Compound & Space group & Case & Functional & Mean atomic volume [Å³ per atom] & experiment \\
\hline
tetragonal GaSc2Si2 & P4/mbm & - & optPBE-vdW & 17.8 & - \\
orthorhombic AlGaLi2O4 & Pmn21 & - & rSCAN & 10.3 & - \\
tetragonal NbVO5 & P4/nmm & - & optB88-vdW & 13.4 & - \\
cubic La4As3 & I-43d & - & r2SCAN+rVV10 & 27.6 & - \\
monoclinic Tl4GeS4 & Cc & - & r2SCAN+rVV10 & 27.3 & volume = 27.51 Å³/atom (diffraction) \\
monoclinic ReTa4Te10 & Cm & -2% biaxial strain in the (001) plane & rVV10 & 27.2 & - \\
tetragonal SrS2 & I4/mcm & - & r2SCAN+rVV10 & 23.6 & - \\
KPtUS3 & Cmcm & - & r2SCAN & 23.6 & - \\